LiIO3 (P63): theory against experiment

Volume. Calculations give 13.87 Å³/atom with MACE-MPA-0 (machine-learned potential), 12.63 Å³/atom with PET-OMAD-S (machine-learned potential), 13.36 Å³/atom with DFT-r2SCAN, 12.08 Å³/atom with DFT (LDA), 12.8 Å³/atom with DFT-PBEsol, 14.17 Å³/atom with B3LYP, 13.55 Å³/atom with PBE0, 13.04 Å³/atom with revPBE+D3, 13.6 Å³/atom with DFT-HSE06, 12.03 Å³/atom with PET-OMAD-S+D3(BJ) (machine-learned potential), 12.75 Å³/atom with HSEsol, 13.94 Å³/atom with DFT-PBE, 13.31 Å³/atom with optB88-vdW and 12.97 Å³/atom with r²SCAN+D3. In the lab it is 13.44 Å³/atom (diffraction).

Thermal expansion at 300 K. Calculations give 25.29 10⁻⁶/K with PET-OMAD-S (machine-learned potential) and 29.01 10⁻⁶/K with DFT-PBEsol. In the lab it is 28 10⁻⁶/K (in the basal plane, 298 K).

Heat capacity at 300 K. Calculations give 100.3 J/(K mol LiIO3) with DFT-PBEsol and 101.5 J/(K mol LiIO3) with PET-OMAD-S (machine-learned potential). Experiment gives 106 J/(mol K) (heat capacity, hexagonal).